- NiLi$_{2}$Cl$_{4}$ (Cmmm): r2SCAN+U max. atomic-sphere spin moment m$_{s}$ 1.68 Bohr magnetons
- CoCaOS (P6$_{3}$mc): r2SCAN max. atomic-sphere spin moment m$_{s}$ 2.16 Bohr magnetons, ΔE (lowest non-altermagnetic order minus lowest altermagnetic order) -32 meV per magnetic atom [expt.: ordered moment = 2.72 μB (for Co, 8 K, neutron powder diffraction)]
- MnBiRbI$_{6}$ (P312): r2SCAN+U+rVV10 max. atomic-sphere spin moment m$_{s}$ 4.63 Bohr magnetons
- Mn$_{2}$Na$_{2}$O$_{3}$ (P4$_{3}$2$_{1}$2): r2SCAN+U max. atomic-sphere spin moment m$_{s}$ 3.89 Bohr magnetons, mean spin-splitting energy over the uppermost 1 eV of the occupied bands 0.059 eV, avg. spin splitting (CBM to CBM + 1 eV) 0.046 eV, ΔE (lowest non-altermagnetic order minus lowest altermagnetic order) 13 meV per magnetic atom
- Al$_{2}$CoO$_{4}$ spinel: r2SCAN+U max. atomic-sphere spin moment m$_{s}$ 2.50 Bohr magnetons [expt.: ordered moment = 1.9 μB (spinel, for Co, collinear, along [001])]
- Zn$_{2}$IrMn (Fm$\bar{3}$m): r2SCAN max. atomic-sphere spin moment m$_{s}$ 3.85 Bohr magnetons
- CoTe$_{6}$O$_{13}$ (P$\bar{1}$): r2SCAN+U max. atomic-sphere spin moment m$_{s}$ 2.62 Bohr magnetons
- CuNi (P6$_{3}$/mmc): r2SCAN max. atomic-sphere spin moment m$_{s}$ 0.43 Bohr magnetons
- MnNb2Te6 (C2/m): r2SCAN+rVV10 max. atomic-sphere spin moment m$_{s}$ 3.50 Bohr magnetons
- Np$_{2}$LaTl$_{3}$Te$_{6}$ (C2/m): r2SCAN+rVV10 max. atomic-sphere spin moment m$_{s}$ 3.83 Bohr magnetons
- InMnF$_{3}$ (P$\bar{1}$): r2SCAN+U+rVV10 max. atomic-sphere spin moment m$_{s}$ 4.22 Bohr magnetons
- TlCoCl3 (P63/mmc): r2SCAN+U max. atomic-sphere spin moment m$_{s}$ 2.66 Bohr magnetons, ΔE (lowest non-altermagnetic order minus lowest altermagnetic order) -0.4 meV per magnetic atom
- Ir$_{2}$BaF$_{12}$ (P$\bar{1}$): r2SCAN+rVV10 max. atomic-sphere spin moment m$_{s}$ 0.84 Bohr magnetons
- VUB$_{4}$ (Pbam): r2SCAN max. atomic-sphere spin moment m$_{s}$ 1.45 Bohr magnetons, ΔE (lowest non-altermagnetic order minus lowest altermagnetic order) -111 meV per magnetic atom
- C$_{4}$H$_{6}$NiO$_{6}$ (P2$_{1}$/c): r2SCAN+U+rVV10 max. atomic-sphere spin moment m$_{s}$ 1.71 Bohr magnetons, mean spin-splitting energy over the uppermost 1 eV of the occupied bands 0.019 eV, avg. spin splitting (CBM to CBM + 1 eV) 0.009 eV, ΔE (lowest non-altermagnetic order minus lowest altermagnetic order) 0.0 meV per magnetic atom
- strontium cobalt hafnium oxide Sr4CoHfO8 (Cmmm, No. 65): r2SCAN+U max. atomic-sphere spin moment m$_{s}$ 1.00 Bohr magnetons
- double perovskite TiZnGd$_{2}$O$_{6}$: r2SCAN max. atomic-sphere spin moment m$_{s}$ 6.85 Bohr magnetons, ΔE (lowest non-altermagnetic order minus lowest altermagnetic order) -0.6 meV per magnetic atom
- La2Co2Ga2N (C2/m): r2SCAN max. atomic-sphere spin moment m$_{s}$ 1.26 Bohr magnetons
- AgBi2IrO8 (Cmmm): r2SCAN max. atomic-sphere spin moment m$_{s}$ 0.68 Bohr magnetons
- FeY$_{2}$LaSr (P4/mmm): r2SCAN max. atomic-sphere spin moment m$_{s}$ 1.71 Bohr magnetons
- IrSc$_{3}$O$_{7}$ (C222$_{1}$): r2SCAN max. atomic-sphere spin moment m$_{s}$ 0.82 Bohr magnetons
- MoNbCa$_{2}$O$_{6}$ (P2$_{1}$/c): r2SCAN+U max. atomic-sphere spin moment m$_{s}$ 1.68 Bohr magnetons, mean spin-splitting energy over the uppermost 1 eV of the occupied bands 0.021 eV, avg. spin splitting (CBM to CBM + 1 eV) 0.027 eV, ΔE (lowest non-altermagnetic order minus lowest altermagnetic order) 0.3 meV per magnetic atom
- AgGeIrO$_{6}$ (C2/c): r2SCAN max. atomic-sphere spin moment m$_{s}$ 0.83 Bohr magnetons
- AgAuV2S4 (P-3m1): r2SCAN max. atomic-sphere spin moment m$_{s}$ 0.82 Bohr magnetons
- Cr$_{3}$Na$_{3}$GeSe$_{8}$ (R$\bar{3}$m): r2SCAN max. atomic-sphere spin moment m$_{s}$ 2.88 Bohr magnetons
- InAgY$_{6}$ (I4/mmm): r2SCAN max. atomic-sphere spin moment m$_{s}$ 0.39 Bohr magnetons
- PtPd$_{6}$Cr$_{2}$ (Fmmm): r2SCAN max. atomic-sphere spin moment m$_{s}$ 3.16 Bohr magnetons
- ReFr$_{2}$Cl$_{6}$ (Fm$\bar{3}$m): r2SCAN+rVV10 max. atomic-sphere spin moment m$_{s}$ 1.83 Bohr magnetons
- NpLa$_{2}$Tl$_{3}$Se$_{6}$ (C2/m): r2SCAN+rVV10 max. atomic-sphere spin moment m$_{s}$ 3.71 Bohr magnetons
- AlMn$_{8}$Zr$_{3}$ (P3m1): r2SCAN max. atomic-sphere spin moment m$_{s}$ 3.24 Bohr magnetons
- MnBi$_{2}$LiO$_{6}$ (R3): r2SCAN+U max. atomic-sphere spin moment m$_{s}$ 2.53 Bohr magnetons
- Cr$_{3}$NiNa$_{3}$S$_{8}$ (R$\bar{3}$m): r2SCAN max. atomic-sphere spin moment m$_{s}$ 2.71 Bohr magnetons